Computed values

1. Cu2SiSe3 (space group Cc): LC-ωPBE calculated Eg (direct) 6.210 eV, median optical excitation energy 10.67 eV
2. LiGePSe (space group R3m, no. 160): revTPSS calculated Eg (direct) 0.210 eV
3. BeZn2Se2Te (space group P3m1): r2SCAN+D3(BJ) calculated Eg (direct) 1.948 eV
4. post-perovskite CaSnO3: PBEsol calculated Eg (direct) 2.568 eV
5. α-cristobalite GeO2, uniaxial strain ε = +1% along [100]: DD-RSH-CAM calculated Eg (direct) 8.268 eV [experimental value: unstrained GeO2 (rutile, P42/mnm): band gap = 4.68 eV (10 K, optical absorption)]
6. scandium aluminum nitride ScAlN2 (space group P-4m2, no. 115), (001) biaxial strain, ε = +2%: GW (G0W0 from HSE06) calculated Eg (direct) 4.655 eV
7. C6H4FNO (space group P21): PBEsol+D3(BJ) calculated Eg (direct) 0.448 eV
8. ScCuOS (space group P4/nmm, no. 129), (101) face, d_slab = 9.9 Å: HSE06 calculated Eg (direct) 2.774 eV
9. rock-salt YN (space group Fm-3m), +1.5% uniaxial strain along [001], other dimensions held: PBEsol (remark: doubtful: the gap is so narrow that the bands may be crossed or inverted) calculated Eg (direct) 0.449 eV [experimental value: unstrained YN (Fm-3m): smallest direct gap = 1.45 eV (powder, optical absorption edge)]
10. KYHfTiO6 (space group F-43m, no. 216), pressure: 8 GPa: GW (G0W0 from HSE06) calculated Eg (direct) 4.420 eV
11. Hf2PtS4Se2 (space group P3m1, no. 156): rVV10 calculated Eg (direct) 1.135 eV
12. Zn2SSe (space group Pmc21): r2SCAN calculated Eg (direct) 2.255 eV
13. Li3Tl2Br5 (space group C2/m), +1% biaxial strain in the (001) plane, other dimensions held: r2SCAN calculated Eg (direct) 3.921 eV
14. chalcopyrite MgSiAs2 (space group I-42d, no. 122): TASK calculated Eg (direct) 2.130 eV [experimental value: band gap = 1.83 eV]
15. RbCs2P (space group Fm-3m): HSE06 calculated Eg (direct) 1.725 eV
16. GaAl4P4As (space group R3m, no. 160), using the GaAl4P4Sb cell parameters: HSE06 calculated Eg (direct) 2.437 eV
17. InGaSeTe (space group P3m1, no. 156), 2D sheet, 2 ML: HSE06+D3 calculated Eg (direct) 0.941 eV
18. CdGaAlSe2TeS (space group P1, no. 1), using the MgGaAlSe2TeS cell parameters: HSE06 calculated Eg (direct) 2.438 eV
19. BaAg2SiSe2Te2 (space group Fmm2, no. 42), (110) face, d_slab = 14.5 Å: SCAN calculated Eg (direct) 1.388 eV
20. Al5As2P3 (space group R3m, no. 160), (0001) plane strained biaxially by +1.5%, remaining dimensions unchanged: PBEsol calculated Eg (direct) 1.988 eV
21. scandium aluminum nitride Sc2AlN3 (space group C2/m, no. 12): evGW@r2SCAN calculated Eg (direct) 2.756 eV
22. cadmium zinc telluride CdZnTe2 (space group P-4m2, no. 115): PBEsol calculated Eg (direct) 0.822 eV
23. In6AsSb5 (space group Pmm2, no. 25): HSE06 calculated Eg (direct) 0.173 eV
24. strontium gold tin sulfide SrAu2SnS4 (space group I222, no. 23), (010) face, d_slab = 19.0 Å: HSE03 calculated Eg (direct) 1.858 eV